{"compound": "As2SO6", "space_group": "P21212", "method": "r2SCAN+rVV10", "theoretical E_gap [eV]": 4.9}
{"compound": "BiKP2S6", "space_group": "P21", "lab value": "band gap 2.3 eV (powder, 295 K, UV-vis diffuse reflectance)", "method": "DFT-HSE06", "theoretical E_gap [eV]": 3.1}
{"compound": "SrZnBiF", "space_group": "P4/nmm", "system": "+1.5% biaxial strain in the (001) plane, other dimensions held", "method": "DFT-HSE06", "theoretical E_gap [eV]": 0.4}
{"compound": "YLa3O6", "space_group": "P-3m1", "system": "NM calculation", "method": "DFT-r2SCAN", "theoretical E_gap [eV]": 4.0}